First-principles data

We ran r²SCAN on lanthanum palladium germanide (La3Pd3Ge) [Imm2, no. 44] and found that its convex hull distance ΔE_hull is 37 meV/atom, its cohesive energy per atom is 4.88 eV atom⁻¹, its total density of states (TDOS) at EF is 0.53 per eV per atom, its Sommerfeld parameter γ from the bare DOS at EF is 8.75 mJ/(mol K²) and its volumetric mass density is 7.73 g cm⁻³.
When Cu2In2SeS3 [C2] is calculated with r²SCAN, the 50 K vibrational entropy is 40.0 J/(mol K), the 100 K vibrational entropy is 104.0 J/(mol K), the 200 K vibrational entropy is 207.2 J/(mol K), the 298 K vibrational entropy is 278.4 J/(mol K), the 600 K vibrational entropy is 412.0 J/(mol K) and the 1000 K vibrational entropy is 512.8 J/(mol K).
We ran r²SCAN on the La-Mg-Al compound LaMg16Al12 [I-43m, no. 217] and found that its convex hull distance ΔE_hull is 11 meV/atom, its cohesive energy per atom is 2.63 eV atom⁻¹, its total density of states (TDOS) at EF is 0.38 per eV per atom, its Sommerfeld parameter γ from the bare DOS at EF is 25.8 mJ/(mol K²) and its volumetric mass density is 2.42 g cm⁻³.
When Au6In [P4/mmm] is calculated with r²SCAN, the convex hull distance ΔE_hull is 70 meV/atom, the cohesive energy per atom is 3.29 eV atom⁻¹, the total density of states (TDOS) at EF is 0.31 per eV per atom, the Sommerfeld parameter γ from the bare DOS at EF is 5.11 mJ/(mol K²), the volumetric mass density is 15.87 g cm⁻³ and the formation energy per atom including spin-orbit coupling is -0.008 eV atom⁻¹.
When CdS2O7 [P21/c] is calculated with r²SCAN, the 50 K vibrational entropy is 25 J/(mol K), the 100 K vibrational entropy is 67 J/(mol K), the 200 K vibrational entropy is 139 J/(mol K), the 298 K vibrational entropy is 196 J/(mol K), the 600 K vibrational entropy is 328 J/(mol K) and the 1000 K vibrational entropy is 442 J/(mol K).
When LiNO3 (R-3c) is measured, the heat capacity is 83.3 J/(mol K) (298 K). When LiNO3 [R-3c, no. 167] is calculated with r²SCAN, the Cv(50 K) is 10.5 J/(mol K), the Cv(100 K) is 36.0 J/(mol K), the Cv(200 K) is 63.5 J/(mol K), the Cv(298 K) is 78.5 J/(mol K), the Cv(600 K) is 103.5 J/(mol K) and the Cv(1000 K) is 115.5 J/(mol K).
We ran r2SCAN+U on calcium aluminum vanadium oxide (Ca2AlVO5) [Cm, no. 8] and found that its 50 K vibrational entropy is 6.3 J/(mol K), its 100 K vibrational entropy is 32.4 J/(mol K), its 200 K vibrational entropy is 99.9 J/(mol K), its 298 K vibrational entropy is 161.1 J/(mol K), its 600 K vibrational entropy is 294.3 J/(mol K) and its 1000 K vibrational entropy is 403.2 J/(mol K).
In experiments on AlTaO4 (C2/m), the heat capacity is 97.08 J/(mol K) (polycrystal, 273 K, DSC). We ran r²SCAN on aluminum tantalum oxide (AlTaO4) [I4_1md, no. 109] and found that its Cv(50 K) is 10.8 J/(mol K), its Cv(100 K) is 33.6 J/(mol K), its Cv(200 K) is 78.6 J/(mol K), its Cv(298 K) is 105.6 J/(mol K), its Cv(600 K) is 135.6 J/(mol K) and its Cv(1000 K) is 144.0 J/(mol K).
When a (001) slab of titanium tantalum germanide (Ti2TaGe6) [C222, no. 21] (6.7 Å thick) is calculated with PBEsol+DMFT, the γ is 20.484 mJ/(mol K²).
As measured, WSi2 (tetragonal, I4/mmm) has a standard entropy of 64 J/(mol K) (298 K). We ran PET-OMAD-S (machine-learned potential) on hexagonal WSi2 and found that its S_298.15 is 69.42 J/(mol K).
We ran r²SCAN on the Lu-Cr-Al compound LuCr4Al8 [I4/mmm, no. 139] and found that its convex hull distance ΔE_hull is 8 meV/atom, its cohesive energy per atom is 3.90 eV atom⁻¹, its total density of states (TDOS) at EF is 0.30 per eV per atom, its Sommerfeld parameter γ from the bare DOS at EF is 9.2 mJ/(mol K²) and its volumetric mass density is 4.79 g cm⁻³.
We ran r²SCAN on Ba2Sr6Ca3 [Immm] and found that its convex hull distance ΔE_hull is 78 meV/atom, its cohesive energy per atom is 1.85 eV atom⁻¹, its total density of states (TDOS) at EF is 0.90 per eV per atom, its Sommerfeld parameter γ from the bare DOS at EF is 23.3 mJ/(mol K²) and its volumetric mass density is 2.45 g cm⁻³.
When La3Ga4Sn2 [C2/m] is calculated with r²SCAN, the convex hull distance ΔE_hull is 6 meV/atom, the cohesive energy per atom is 4.10 eV atom⁻¹, the total density of states (TDOS) at EF is 0.34 per eV per atom, the Sommerfeld parameter γ from the bare DOS at EF is 7.29 mJ/(mol K²), the volumetric mass density is 6.65 g cm⁻³ and the formation energy per atom including spin-orbit coupling is -0.810 eV atom⁻¹.
When the Mg-Pt-Ga compound Mg4Pt7Ga6 [Im-3m, no. 229] is calculated with r²SCAN, the convex hull distance ΔE_hull is 3 meV/atom, the cohesive energy per atom is 4.51 eV atom⁻¹, the total density of states (TDOS) at EF is 0.34 per eV per atom, the Sommerfeld parameter γ from the bare DOS at EF is 13.6 mJ/(mol K²), the volumetric mass density is 11.38 g cm⁻³ and the formation energy per atom including spin-orbit coupling is -0.748 eV atom⁻¹.
When magnesium manganese phosphide (Mg2Mn12P7) [P-6, no. 174] is calculated with r²SCAN, the convex hull distance ΔE_hull is 30 meV/atom, the cohesive energy per atom is 3.69 eV atom⁻¹, the total density of states (TDOS) at EF is 0.31 per eV per atom, the Sommerfeld parameter γ from the bare DOS at EF is 15.3 mJ/(mol K²) and the volumetric mass density is 5.50 g cm⁻³.
We ran r²SCAN on the Ca-Rh-Zn-Ga compound Ca2Rh4ZnGa3 [P-4m2, no. 115] and found that its convex hull distance ΔE_hull is 28 meV/atom, its cohesive energy per atom is 4.29 eV atom⁻¹, its total density of states (TDOS) at EF is 0.32 per eV per atom, its Sommerfeld parameter γ from the bare DOS at EF is 7.5 mJ/(mol K²) and its volumetric mass density is 7.08 g cm⁻³.
When barium nickel tantalum oxide (Ba2NiTaO6) [Fm-3m, no. 225] is calculated with r2SCAN+U, the convex hull distance ΔE_hull is 68 meV/atom, the total density of states (TDOS) at EF is 0.17 per eV per atom, the Sommerfeld parameter γ from the bare DOS at EF is 4.1 mJ/(mol K²), the volumetric mass density is 7.73 g cm⁻³ and the formation energy per atom including spin-orbit coupling is -2.758 eV atom⁻¹.
We ran r²SCAN on Ta5Pt [C2/m] and found that its convex hull distance ΔE_hull is 41 meV/atom, its cohesive energy per atom is 7.88 eV atom⁻¹, its total density of states (TDOS) at EF is 0.61 per eV per atom, its Sommerfeld parameter γ from the bare DOS at EF is 8.64 mJ/(mol K²), its volumetric mass density is 17.44 g cm⁻³ and its formation energy per atom including spin-orbit coupling is -0.305 eV atom⁻¹.
We ran r²SCAN on MgAg2Cd [Fm-3m] and found that its convex hull distance ΔE_hull is 0.0 meV/atom, its cohesive energy per atom is 2.28 eV atom⁻¹, its total density of states (TDOS) at EF is 0.26 per eV per atom, its Sommerfeld parameter γ from the bare DOS at EF is 2.44 mJ/(mol K²) and its volumetric mass density is 8.00 g cm⁻³.
We ran PBEsol+DMFT on Mn14FeCo [P4/mmm] and found that its γ is 88.03 mJ/(mol K²).
We ran PBEsol+DMFT on the Ta-Ni compound Ta3Ni4 [I4/mmm, no. 139] ([100] axis strained by +2%, remaining dimensions unchanged) and found that its γ is 9.674 mJ/(mol K²).
When Pd12Cu3Sn [P4/mmm] is calculated with r²SCAN, the convex hull distance ΔE_hull is 27 meV/atom, the cohesive energy per atom is 4.16 eV atom⁻¹, the total density of states (TDOS) at EF is 1.05 per eV per atom, the Sommerfeld parameter γ from the bare DOS at EF is 39.5 mJ/(mol K²), the volumetric mass density is 11.27 g cm⁻³ and the formation energy per atom including spin-orbit coupling is -0.153 eV atom⁻¹.
When Rh2AgIn3 [P4/mmm] is calculated with PBEsol+DMFT, the γ is 6.156 mJ/(mol K²).
When chromium oxide (Cr3O4) [I4_1/amd, no. 141] is calculated with r2SCAN+U, the 50 K vibrational entropy is 4.9 J/(mol K), the 100 K vibrational entropy is 21.0 J/(mol K), the 200 K vibrational entropy is 67.2 J/(mol K), the 298 K vibrational entropy is 112.0 J/(mol K), the 600 K vibrational entropy is 214.9 J/(mol K) and the 1000 K vibrational entropy is 299.6 J/(mol K).
When the Y-Ti-Ir-Al compound YTiIr2Al [I-4m2, no. 119] is calculated with PBEsol+DMFT, the γ is 9.170 mJ/(mol K²).
We ran r²SCAN on the Au-Al compound Au3Al [C2/m, no. 12] and found that its convex hull distance ΔE_hull is 38 meV/atom, its cohesive energy per atom is 3.68 eV atom⁻¹, its total density of states (TDOS) at EF is 0.25 per eV per atom, its Sommerfeld parameter γ from the bare DOS at EF is 2.40 mJ/(mol K²), its volumetric mass density is 15.15 g cm⁻³ and its formation energy per atom including spin-orbit coupling is -0.227 eV atom⁻¹.
We ran r2SCAN+rVV10 on the Ba-Pt-Au-Bi compound BaPtAuBi2 [P2_1/m, no. 11] and found that its convex hull distance ΔE_hull is 0.0 meV/atom, its cohesive energy per atom is 4.11 eV atom⁻¹, its total density of states (TDOS) at EF is 0.31 per eV per atom, its Sommerfeld parameter γ from the bare DOS at EF is 3.65 mJ/(mol K²), its volumetric mass density is 11.64 g cm⁻³ and its formation energy per atom including spin-orbit coupling is -0.610 eV atom⁻¹.
We ran PBEsol+DMFT on the Ti-Zr-Al compound Ti2ZrAl5 [I4/mmm, no. 139] and found that its γ is 13.064 mJ/(mol K²).
When the Ru-Pt compound RuPt3 [Pmmm, no. 47] is calculated with PBEsol+DMFT, the γ is 14.816 mJ/(mol K²).
When iron cobalt gallium carbide (FeCo2GaC) [P4/mmm, no. 123] is calculated with PBEsol+DMFT, the γ is 28.440 mJ/(mol K²).
When Sr2NiAs3 [Fmmm] is calculated with r²SCAN, the convex hull distance ΔE_hull is 108 meV/atom, the cohesive energy per atom is 3.68 eV atom⁻¹, the total density of states (TDOS) at EF is 0.46 per eV per atom, the Sommerfeld parameter γ from the bare DOS at EF is 6.48 mJ/(mol K²) and the volumetric mass density is 5.31 g cm⁻³.
We ran r²SCAN on PtCaSbO6 [P-31c, no. 163] and found that its convex hull distance ΔE_hull is 59 meV/atom, its cohesive energy per atom is 4.63 eV atom⁻¹, its total density of states (TDOS) at EF is 0.49 per eV per atom, its Sommerfeld parameter γ from the bare DOS at EF is 10.35 mJ/(mol K²), its volumetric mass density is 6.36 g cm⁻³ and its formation energy per atom including spin-orbit coupling is -1.606 eV atom⁻¹.